First-principles data

| Formula | Symmetry | Case | Theory | Remark | Result | lab value |
|---|---|---|---|---|---|---|
| ScMgAu2 | Fm-3m | - | DFT (r2SCAN) | - | imaginary part of the interband dielectric function at 3 eV 8.3; imaginary part of the interband dielectric function at 5 eV 8.0 | - |
| La11Mn4Ge6 | C2/m | - | DFT (r2SCAN) | - | max. atomic-sphere spin moment m<sub>s</sub> 3.81 Bohr magnetons | - |
| C<sub>28</sub>H<sub>24</sub>Cd<sub>2</sub>N<sub>6</sub>O<sub>12</sub> | P-1, triclinic | - | r²SCAN+rVV10 | - | Cd–O nearest-neighbor distance 2.26 Å | - |
| IrCaGe<sub>2</sub> | Cmcm, orthorhombic | - | DFT (r2SCAN) | - | mean Bader charge on calcium atoms 1.44 e; mean Bader charge on iridium atoms -1.30 e; mean Bader charge on germanium atoms -0.07 e | - |
| In<sub>6</sub>MgLa | P4/mmm, tetragonal | - | DFT (r2SCAN) | - | shear elastic modulus 8.7 GPa; E-modulus 24.8 GPa; Poisson coefficient 0.42; mass density 6.84 g cm⁻³; inverse volume compressibility 48.9 GPa; universal anisotropy index (5G_V/G<sub>R</sub> + K<sub>V</sub>/K<sub>R</sub> − 6) 4.6 | - |
| β-thorium orthosilicate | - | - | r²SCAN shifted to the HSE06 gap | - | static index of refraction (electronic only) 1.86; high-frequency dielectric constant 3.44; n(589 nm) 1.88; birefringence Δn at long wavelengths 0.014; birefringence (λ = 589 nm) 0.014; Abbe number 62 | refractive index = 1.9 (huttonite (monazite type), single crystal, at 589 nm, mean index, natural mineral) |
| tetragonal terbium orthophosphate | - | - | r²SCAN+rVV10 | the highest polar mode's | long-wavelength transverse optical (TO) phonon frequency 1060 1/cm | - |
| VWNi6 | Pmm2 | - | DFT (r2SCAN) | - | 3d-projected electron count per V site in the occupied bands 3.9; centroid of the occupied V 3d PDOS (E<sub>F</sub> = 0) -2.51 eV; 5d-projected electron count per W site in the occupied bands 5.1; centroid of the occupied W 5d PDOS (E<sub>F</sub> = 0) -3.69 eV; 3d-projected electron count per Ni site in the occupied bands 8.8; centroid of the occupied Ni 3d PDOS (E<sub>F</sub> = 0) -2.38 eV | - |
| B3N2As | I-4m2 | +1.5% uniaxial strain along [110] | SCAN | - | calculated direct band gap 1.346 eV | - |
| CrVP | P-31m, trigonal | - | SevenNet-l3i5 (machine-learned potential) | doubtful: it relaxed to a cell whose proportions differ from the given one's by over 8%; without LO-TO splitting | highest-frequency Γ mode without LO–TO splitting 587 1/cm | - |
| Ga<sub>2</sub>InSb<sub>3</sub> | Cc, monoclinic | substitutional magnesium on the indium site (MgIn) | hybrid DFT (HSE06) | - | trap level E<sub>t</sub> − E<sub>v</sub> (0/-1) 0.01 eV; trap depth E<sub>c</sub> − E<sub>t</sub> (0/-1) 0.63 eV | - |
| VFe4Co | P3m1 | - | DFT (r2SCAN) | - | V/N 11.9 Å3/atom | - |
| Mg<sub>3</sub>Sr<sub>2</sub>O<sub>5</sub> | Cmcm, orthorhombic | - | DFT (r2SCAN) | - | calculated minimum direct energy gap 4.18 eV | - |
| Ca2TiNbN4 | P2/m | - | DFT (r2SCAN) | - | imaginary part of the interband dielectric function at 0.5 eV 3.2; imaginary part of the interband dielectric function at 0.75 eV 0.76; imaginary part of the interband dielectric function at 1 eV 0.23; imaginary part of the interband dielectric function at 1.25 eV 0.25; imaginary part of the interband dielectric function at 1.5 eV 0.55; imaginary part of the interband dielectric function at 2 eV 2.4 | - |
| KHSi2O5 | Pnma | - | DFT (r2SCAN) | - | E<sub>form</sub> -2.58 eV per atom | - |
| non-crystalline Hf<sub>18.18</sub>N<sub>18.18</sub>O<sub>45.45</sub>Si<sub>18.18</sub> | - | substitutional sulfur on the oxygen site (SO), average over sites | hybrid DFT (HSE06) | this method missed its lab check in oxides; a learned potential made the glass | vertical CTL (+1 → 0) vs. VBM 2.04 eV; unrelaxed charge transition level, energy below E<sub>CBM</sub>, +1 → 0 in the +1 geometry 2.30 eV | - |
| VNaCs<sub>2</sub>O<sub>4</sub> | P2<sub>1</sub>/m, monoclinic | - | DFT (r2SCAN) | - | 5p-projected electron count per Cs site in the occupied bands 5.9; occupied Cs 5p band center relative to the valence band maximum -6.71 eV; 3d-projected electron count per V site in the occupied bands 3.0; occupied V 3d band center relative to the valence band maximum -2.37 eV; 2p-projected electron count per O site in the occupied bands 5.0; occupied O 2p band center relative to the valence band maximum -1.33 eV | - |
| non-crystalline ZnO–Ga<sub>2</sub>O<sub>3</sub>–ZrO<sub>2</sub> (64 mol% ZnO, 16.3 mol% Ga<sub>2</sub>O<sub>3</sub>, 19.8 mol% ZrO<sub>2</sub>) | - | - | r²SCAN+rVV10 | a learned potential made the glass | harmonic phonon specific heat at 500 K 0.566 kJ/(kg K); harmonic phonon specific heat at 600 K 0.583 kJ/(kg K) | - |
| ilmenite-type calcium tin oxide | - | - | DFT (r2SCAN) | - | bulk modulus B 138 GPa | CaSnO3 (Pnma): bulk modulus = 166 GPa (powder, ultrasonic interferometry) |
| Li2Mg5H12 | C2/m | - | r²SCAN + spin-orbit coupling | - | spin splitting of the valence band 0.00 meV; spin-splitting parameter α of the valence band 0.00 eV Å; conduction band spin-splitting energy 0.00 meV; SOC-induced spin-splitting parameter α (conduction band) 0.00 eV Å | - |
| spinel CoFe2O4 | Fd-3m | at 600 K | r²SCAN+U | - | median phonon mean free path for heat conduction 67 nm; median group speed of heat-conducting phonon modes 3.6 km/s; κ-weighted median phonon relaxation time 17 ps | - |
| ZnCu<sub>5</sub>Sc<sub>6</sub> | Cmmm, orthorhombic | substitutional hafnium on the scandium site (HfSc) (next to 7 Cu, 6 Sc and 1 Zn), 1/18 substitution | SOGGA | - | density of states within about 0.4 eV of the Fermi energy 0.891 states/eV per atom | - |
| Nd3OsO7 | Cmcm | - | DFT (r2SCAN) | - | Neel point ignoring 4f magnetism 52 K; mean-field ordering temperature excluding 4f moments 227 K; Weiss temperature neglecting the 4f magnetic moments -210 K | - |
| Y2Ni4Ga3 | R-3m | (01-12) surface, no spin | DFT (r2SCAN) | - | vacuum work function 3.70 eV | - |